Calculated properties

Within MACE-MPA-0 (machine-learned potential), ZnCa2O3 (C2/m, No. 12) (remark: without LO-TO splitting) is found to have a top optical phonon of 477 cm-1.

Within HSE12s, PdTa2 (P4/nmm, No. 129) (2 GPa) (remark: without LO-TO splitting) is found to have a top optical phonon of 199 cm-1.

Within DFT-HSE06, Zn4Cd2S3Se3 (P3m1, No. 156) (biaxially strained by -0.5% in the (10-10) plane) (remark: without LO-TO splitting) is found to have a top optical phonon of 326 cm-1.

Co5AgS8 (F-43m, No. 216) was studied in DFT-r2SCAN (remark: without LO-TO splitting), where its top optical phonon equals 432 cm-1.

LiBH4·H2O (P21/c, No. 14) was studied in r2SCAN+rVV10 (remark: without LO-TO splitting), where its top optical phonon equals 3595 cm-1.

Within PET-OMAD-S (machine-learned potential), Be4HgS2Te3 (R3m, No. 160) (remark: without LO-TO splitting) is found to have a top optical phonon of 603 cm-1.

Within PET-OMAD-S (machine-learned potential), WSn3N6 (Cmc21, No. 36) (remark: without LO-TO splitting) is found to have a top optical phonon of 914 cm-1.

Zr3Ni4Zn2 (C2/m) was studied in MACE-MPA-0 (machine-learned potential) (remark: without LO-TO splitting), where its top optical phonon equals 196 cm-1.

Within DFT-r2SCAN, Ba2SnOF6 (Cc) (remark: without LO-TO splitting) is found to have a top optical phonon of 799 cm-1.

C18H10Te4 (P-1) was studied in r2SCAN+D3(BJ) (remark: without LO-TO splitting), where its top optical phonon equals 3208 cm-1.

HfNb2Mo3N6 (P312) was studied in DFT-PBEsol (remark: without LO-TO splitting), where its top optical phonon equals 599 cm-1.

ThSrBr6 (R-3, No. 148) (with the lattice vectors of SrThCl6) was studied in DFT-PBEsol (remark: without LO-TO splitting), where its top optical phonon equals 197 cm-1.

Within SevenNet-l3i5 (machine-learned potential), RhSr3C3P2N (Pm, No. 6) (remark: without LO-TO splitting) is found to have a top optical phonon of 1689 cm-1.

PbZrMg2O6 (R3, No. 146) was studied in MACE-MPA-0 (machine-learned potential) (remark: without LO-TO splitting), where its top optical phonon equals 661 cm-1.

Within r2SCAN+U, InCoSr2O5 (Cmc21, No. 36) (remark: without LO-TO splitting) is found to have a top optical phonon of 706 cm-1.

Zn5S4Te (I-4m2, No. 119) was studied in DFT-r2SCAN (remark: without LO-TO splitting), where its top optical phonon equals 321 cm-1.

CuYS2 (P3m1, No. 156) was studied in DFT-r2SCAN (remark: without LO-TO splitting), where its top optical phonon equals 342 cm-1.

Ga4CdP4Se (R3m, No. 160) was studied in DFT-r2SCAN (remark: without LO-TO splitting), where its top optical phonon equals 375 cm-1.

shortite Na2Ca2C3O9 was studied in DFT-r2SCAN (remark: without LO-TO splitting), where its top optical phonon equals 1529 cm-1. In experiments on it, the highest zone-centre phonon is 1513 cm⁻¹ (295 K, Raman spectroscopy).

Within DFT-r2SCAN, brannerite-type copper(II) metavanadate (C2/m, No. 12) (remark: without LO-TO splitting) is found to have a top optical phonon of 937 cm-1.

Within DFT-r2SCAN, Be22Re (Fd-3m, No. 227) (remark: without LO-TO splitting) is found to have a top optical phonon of 921 cm-1.

Within r2SCAN+rVV10, MnSb4S7 (C2/m, No. 12) (remark: has imaginary modes; without LO-TO splitting) is found to have a top optical phonon of 323 cm-1.

Within DFT-r2SCAN, rubidium hexachlorozirconate (R-3, No. 148) (remark: without LO-TO splitting) is found to have a top optical phonon of 328 cm-1.

AuRh(SO4)2 (C2/m) was studied in DFT-r2SCAN (remark: has imaginary modes; without LO-TO splitting), where its top optical phonon equals 1227 cm-1.